At the PBE+D3(BJ) level, an atomically thin sheet of ordered In0.5Ga0.5Se (space group R3m) (2 layers) shows a cleavage energy Ecl of 0.31 J/m².

According to PBE, Ti4Cu5B6 (space group Cmmm) has a formation energy of -0.63 eV/atom.

According to optB88-vdW, AgInTe2 (space group I-42d) (remark: doubtful: the gap is so narrow that the bands may be crossed or inverted) has a calculated band gap Eg of 0.14 eV. When it is measured, the band gap is 0.96 eV.

At the r2SCAN level, TlCr(SO4)2 (space group C2/m) shows a volume of 14.2 Å³/atom.